Calculated properties

Ruddlesden–Popper Sr4Ru3O10 [Cmce] by r²SCAN -> shear modulus 67 GPa
CuSnBi [P6_3mc] by HSE (remark: doubtful: the cell's symmetry or starting geometry may have kept it from a lower structure) -> lowest optical phonon at the zone centre (negative if imaginary) 30.92 cm⁻¹
B4Al2N3P3 [C222] by r²SCAN -> density 3.050 g/cm³, mean distance to the nearest neighbour 1.797 Å, lattice constant a 4.366 Å, lattice constant b 13.51 Å, lattice constant c 4.284 Å, mean distance from the B site to its 4 nearest neighbours 1.828 Å
ordered MgZr0.5Ti0.5O3 [R3], 2 + 2 superlattice by GGA-PBEsol -> volume 10.8 Å³ per atom
AlB2N3 [I-4m2], -0.5% biaxial strain in the (001) plane by r²SCAN -> lattice constant a 2.699 Å, lattice constant c 11.92 Å, density 3.465 g/cm³, mean distance to the nearest neighbour 1.644 Å, shortest distance from B to its first shell of neighbours 1.608 Å, longest distance from B to its first shell of neighbours 1.615 Å
La8RhIr3Au3 [R-3m] by r²SCAN -> electrons per atom (filled shells, Ir 5d) 8.0, band centre from the Fermi level (filled shells, Ir 5d) -2.60 eV, electrons per atom (filled shells, Au 5d) 9.6, band centre from the Fermi level (filled shells, Au 5d) -5.03 eV
InAl4As4Sb [I-4m2], +2.4% biaxial strain in the (001) plane by MN15 -> computed smallest direct gap 2.650 eV
Mo2N [R-3m] by r²SCAN -> density of states within about 0.2 eV of the Fermi level 0.536 states/eV per atom, mean Fermi velocity 4.065 10⁵ m/s, Drude plasma energy (mean over directions) 4.594 eV, Drude plasma energy (in the basal plane) 4.920 eV, Drude plasma energy (along c) 3.861 eV, resistivity times mean free path, ρλ (mean over directions) 10.60 10⁻¹⁶ Ω m²
ordered Zr0.25Ti0.75O2 [Pm] by r²SCAN -> lattice constant a 4.951 Å, lattice constant b 3.050 Å, lattice constant c 9.621 Å, density 4.148 g/cm³, mean distance to the nearest neighbour 1.938 Å, β of the conventional cell 91.20 °
2H-YCuO2 [P6_3/mmc] by r²SCAN shifted to the HSE06 gap -> refractive index at long wavelengths 2.05, electronic permittivity 4.22, refractive index at 589 nm 2.14, birefringence at long wavelengths 0.142, birefringence at 589 nm 0.183, Abbe number 17
Li2RhGa [F-43m], -2.4% biaxial strain in the (001) plane by N12 -> density of states within about 0.2 eV of the Fermi level 0.332 states/eV per atom, mean Fermi velocity 7.581 10⁵ m/s, mean in-plane stress, positive in tension -2.034 GPa
Ag2Au9Al4 [P-3m1] by r²SCAN -> nearest neighbours (Au–Al) 2.58 Å, nearest neighbours (Au–Au) 2.82 Å, nearest neighbours (Ag–Au) 2.88 Å
ZnAlPSe [R3m], conduction-band electrons by HSE06 + spin-orbit coupling -> Seebeck coefficient at 600 K (doping 1e+18 per cm³) -562 μV/K, Seebeck coefficient at 600 K (doping 1e+19 per cm³) -366 μV/K, Seebeck coefficient at 600 K (doping 1e+20 per cm³) -181 μV/K, Seebeck coefficient at 600 K (doping 1e+21 per cm³) -68 μV/K
U2PN2 [I4/mmm] by rVV10 -> computed band gap 0.00 eV
ZnGeP2 [P-4m2], at 300 K by r²SCAN -> lattice thermal conductivity (a) 54 W/(m K), lattice thermal conductivity (b) 54 W/(m K), lattice thermal conductivity (c) 45 W/(m K) [experimental value: ZnGeP2 (I-42d): thermal conductivity 35 W/(m K) (in the basal plane, 300 K); ZnGeP2 (chalcopyrite, I-42d): thermal conductivity 36 W/(m K) (single crystal, along c)]
YInTeSe [R3m] by r²SCAN and r²SCAN+rVV10 -> electronic permittivity 9.73, ionic permittivity 14.9, refractive index 3.12, birefringence 0.279, reflectance below the gap 0.265, electronic polarisability 22.1 Å³ per formula unit